compound & symmetry & system & lab value & theory & remark & result \\
\hline
Zn2PbSrO2S2 & P3m1 & - & - & r2SCAN shifted to the HSE06 gap & - & long-wavelength refractive index 2.30; ion-clamped dielectric constant 5.27; refractive index at 589 nm 2.41; static electronic birefringence 0.109; birefringence at 589 nm 0.128; Abbe coefficient 14 \\
rutile TiO2 & - & - & formation enthalpy -945 kJ/mol (rutile, 298 K) & LDA & - & ΔHf -3.4 eV atom⁻¹ \\
Au2PdNiBa6 & R3 & - & - & r2SCAN & - & ΔHf -0.4 eV atom⁻¹ \\
Sn4Ni15Cr & P4/mmm & - & - & r2SCAN & - & total magnetic moment per atom 0.1 μB per atom \\
Mg2CoCr3S8 & R-3m & - & - & r2SCAN+DMFT at 600 K, paramagnetic & - & largest instantaneous local magnetic moment along one axis from DMFT 3.28 Bohr magnetons; largest screened local moment along one axis from paramagnetic DMFT 3.08 Bohr magnetons \\
pyrochlore Mn2Tl2O7 & - & - & - & r2SCAN+U & - & Vzz(Tl) -22.0 ×10²¹ V/m²; quadrupole asymmetry parameter for thallium 0.00; Vzz(Mn) 1.77 ×10²¹ V/m²; quadrupole asymmetry parameter for manganese 0.00; unsigned quadrupole coupling constant (QCC) of Mn 14.1 MHz; highest-frequency Mn NQR line 4.23 MHz \\
Ag2BaNa2Sb2 & R-3m & - & - & r2SCAN+rVV10 & - & average partial charge on sodium by Bader partitioning 0.80 e; average partial charge on barium by Bader partitioning 1.33 e; average partial charge on silver by Bader partitioning -0.35 e; average partial charge on antimony by Bader partitioning -1.11 e \\
Mn2Y3Sb3O14 & R-3m & - & - & r2SCAN+U & - & energy above hull (E_hull) 0.0 meV atom⁻¹; mass per unit volume 5.88 g cm⁻³; ΔEf with SOC -2.614 eV atom⁻¹ \\
SrTe(100) (Fm-3m) on MnTe(10-10) (P6_3/mmc) & - & - & - & r2SCAN+rVV10 & - & work of separation 0.240 J m-2; minimum interfacial distance 3.80 Å; potential step due to the interface dipole -0.136 eV \\
CoZr2 & I4/mcm & - & bulk modulus 100 GPa (tetragonal CuAl2-type, 303 K, high-pressure synchrotron XRD) & PBEsol & - & K0 124 GPa \\
SnAgYTe3 & P2_1/m & - & - & r2SCAN+rVV10 & - & energy above hull (E_hull) 48 meV atom⁻¹; E_coh 3.85 eV atom⁻¹; mass per unit volume 6.45 g cm⁻³; ΔEf with SOC -0.760 eV atom⁻¹ \\
AlCrH6 & R-3 & - & - & AK13 & doubtful & hole effective mass (harmonic mean over directions) 5.663 m_0 \\
Hf2CN4 & P-3m1 & +1% (0001) biaxial strain & - & SCAN+rVV10 & - & atomic volume 12 Å³ per atom \\
ordered HfSe0.5S1.5 & P-3m1 & - & - & r2SCAN+rVV10 & - & E(VB) − E(VB−1) 0.00 eV \\
SnZn3Pt4Sr2 & P-4m2 & - & - & r2SCAN & - & shear modulus 27.8 GPa; modulus of elasticity in tension 76.3 GPa; Poisson ratio 0.37; mass per unit volume 10.4 g cm⁻³; bulk modulus −V(∂P/∂V) 97.9 GPa; universal anisotropy 0.27 \\
amorphous Ni63Ir28P9 & - & - & - & r2SCAN & a learned potential made the glass; some cells are partly ordered; this method failed its lab check & total thermal conductivity κ_tot at 600 K 15.5 W/mK \\